Calculated properties

orthorhombic La₂AcBC₂N (Cmcm)
functional: DFT-r2SCAN
atomic volume: 18.5 Å³/atom

rock-salt YN
functional: DFT-r2SCAN
Fröhlich coupling constant α for electrons: 0.660
polaron binding energy for electrons: 45 meV
polaronic electron mass: 0.26 m₀
hole–LO-phonon Fröhlich coupling α_h: 0.940
polaron binding energy E_p (holes): 65 meV
m_pol (holes): 0.63 m₀

Zr3Ge (P42/n)
functional: DFT-r2SCAN
Fermi-level density of states: 0.99 per eV per atom

monoclinic ordered MgSnAs₁.₅P₀.₅ (C2), Mg_Sn center, in the growth that favours it most
functional: r2SCAN+rVV10 with HSE06 band edges
remark: further charges may be stable
formation energy at the VBM for charge state 0: 2.91 eV
formation energy at the VBM for charge state -1: 2.95 eV
formation energy at the VBM for charge state -2: 3.12 eV

hexagonal YTa₇O₁₉ (P6̄c2)
functional: DFT-r2SCAN
elastic stiffness constant C11: 282 GPa
elastic stiffness constant C12: 234 GPa
elastic stiffness constant C13: 98.0 GPa
elastic stiffness constant C33: 389 GPa
elastic stiffness constant C44: 77.1 GPa

trigonal BaMn₂F₆ (P3̄1m), on the lattice of SrMn2F6
functional: mBJ
remark: doubtful
CBM effective mass: 7.67 m₀

CuSO4 (P-42c)
functional: DFT-r2SCAN
CBM effective mass: 5.60 m₀

ZrV2B2 (I4/mmm)
functional: DFT-r2SCAN
Zr-site V_zz: -4.97 ×10²¹ V/m²
η of the EFG at Zr: 0.00
magnitude of e²qQ/h at the Zr site: 21.2 MHz
maximum zirconium nuclear quadrupole resonance (NQR) frequency: 6.35 MHz
V-site V_zz: -2.18 ×10²¹ V/m²
η of the EFG at V: 0.00

alpha-BeH2 (Ibam)
functional: HSE06+D3
E_f: -0.05 eV/atom
experimental value: BeH2 (phase not stated): formation enthalpy -4.6 kcal/mol (298.15 K)

cubic BaSiCl₆ (Fm3̄m)
functional: DFT-PBEsol
CBM effective mass: 0.56 m₀

orthorhombic Na₃PS₄ (Pmn2₁)
functional: HSEsol
theoretical E_g (direct): 3.916 eV
experimental value: Na3PS4 (P-421c): band gap 4.05 eV (powder, UV-vis diffuse reflectance)

tetragonal Ru₂TaSi (I4/mmm)
functional: DFT-r2SCAN
Ru-site V_zz: 3.12 ×10²¹ V/m²
η of the EFG at Ru: 0.00
magnitude of e²qQ/h at the Ru site: 34.7 MHz
maximum ruthenium nuclear quadrupole resonance (NQR) frequency: 10.4 MHz
Ta-site V_zz: -1.45 ×10²¹ V/m²
η of the EFG at Ta: 0.00